## SbI3 (BiI3 type, rhombohedral, R-3, 24 atoms per cell, hexagonal axes)
Experimental results
conventional cell volume: 1008 Å³

## V2O5 (Pmmn, Z = 2, powder X-ray diffraction)
Experimental results
conventional cell volume: 178.9 Å³

## CeAl4Ni (Cmcm, 24 atoms per cell, diffraction)
Experimental results
conventional cell volume: 436.2 Å³

## RuSb2 (Pnnm, 6 atoms per cell, X-ray diffraction)
Experimental results
conventional cell volume: 126.3 Å³

## Rh7B3 (Th7Fe3 type, P63mc, Z = 2)
Experimental results
conventional cell volume: 230.9 Å³

## Lu4Rh7Ge6 (U4Re7Si6 type, Im-3m, Z = 2)
Experimental results
conventional cell volume: 560.1 Å³

## BaH2O2 (Pnma, 100 atoms per cell, 200 K, diffraction)
Experimental results
conventional cell volume: 1277 Å³

## InP (sphalerite, F-43m, Z = 4, 912 K)
Experimental results
conventional cell volume: 204 Å³